First-principles data

Formula  Space group  Case  lab value  Method  V/N [Å^3/atom]
americium chloride (AmCl₄)  P1̄  -  -  r²SCAN+rVV10  28.1
tungsten nitride (W₃N₅)  P4/nmm  -  -  r²SCAN  13.2
La-Zn-Al compound LaZn₂Al₃  C2/m  -  -  r²SCAN  19.4
barium yttrium palladium phosphide (BaYPd₂P₂)  P3̄m1  -  -  vdW-DF3-opt2  21.3
GaAl₃N₃P  Pm  -  -  GGA-PBEsol  12.7
Hf-Zn compound HfZn₃  Cmcm  -  -  r²SCAN  15.7
Cr-Ni-Ir compound Cr₂NiIr₂  C2/m  -  -  r²SCAN  13.0
β-Cu2HgI4  I-42m  +3% uniaxial strain along [001]  unstrained Cu2HgI4 (I-42m): volume = 32.45 Å³/atom (diffraction)  LDA  31.5